Calculated properties

[r2SCAN+rVV10] Nb₆LaRbCl₁₈ (R3, no. 146): computed energy gap = 1.20 eV
[HSE06] La2Ni3P4 (P-4m2): computed energy gap = 0.00 eV
[B3PW91] MnLaSbO₆ (P312, no. 149): computed energy gap = 4.32 eV
[HSE06+D3(BJ)] VHfSe₄ (P-3m1, no. 164), superlattice with a 2 + 2 repeat: computed energy gap = 0.00 eV
[HSE06] U₂MgCs₂Te₆ (C2/m, no. 12): computed energy gap = 1.88 eV
[DD-RSH-CAM] PtSrBr₆ (R-3m, no. 166): computed energy gap = 2.44 eV
[HSEsol] Lu2Cu2S5 (P42/m), on the lattice of La2Cu2S5: computed energy gap = 0.00 eV
[HSE06] SnAuSe (Pnma, no. 62): computed energy gap = 0.00 eV
[HISS] Ir₅Ta (C2/m, no. 12): computed energy gap = 0.00 eV
[LDA] GaCuMgSe₃ (Cm, no. 8) (remark: doubtful: the gap is so narrow that the bands may be crossed or inverted): computed energy gap = 0.14 eV
[PBEsol] Hf2FeIr (P4/mmm): computed energy gap = 0.00 eV
[HSE06] BeLi₂GeS₄ (Pc, no. 7): computed energy gap = 3.84 eV
[LC-ωPBE] GaB₃Sb₂As₂ (Cm, no. 8), [010] axis strained uniaxially by +2%: computed energy gap = 5.22 eV
[HSE06] zinc tantalate (ZnTa₂O₆) (C2, no. 5), (001) biaxial strain, ε = -2.4%: computed energy gap = 5.72 eV; vs experiment: unstrained ZnTa2O6 (Pbcn): band gap 4.36 eV
[HSE06+D3] lithium hafnium chloride (Li₂HfCl₆) (R-3, no. 148), [11-20] axis strained uniaxially by -3%: computed energy gap = 5.52 eV
[HSE06] AlZn₂LiO₄ (I-42m, no. 121): computed energy gap = 4.32 eV
[r2SCAN] Pb₃CdZr₅ (P6₃/mcm, no. 193), (0001) biaxial strain, ε = +0.5%: computed energy gap = 0.00 eV
[HSE06] Au₄PdSr (F-43m, no. 216): computed energy gap = 0.00 eV
[HISS] Mg₄GeSe₅ (I4/m, no. 87): computed energy gap = 1.69 eV
[r2SCAN] PaCoPN (P4/nmm): computed energy gap = 0.00 eV
[r2SCAN] BaCa2Zn (P4mm): computed energy gap = 0.00 eV
[HSE06] NiZnBaF₇ (P2₁/c, no. 14): computed energy gap = 2.94 eV
[r2SCAN+U] CrVP₂O₈F₂ (P-1, no. 2): computed energy gap = 0.59 eV
[r2SCANh] KTaO3 (Pm-3m): computed energy gap = 3.43 eV; vs experiment: band gap 3.6 eV (powder, diffuse reflectance absorption spectroscopy)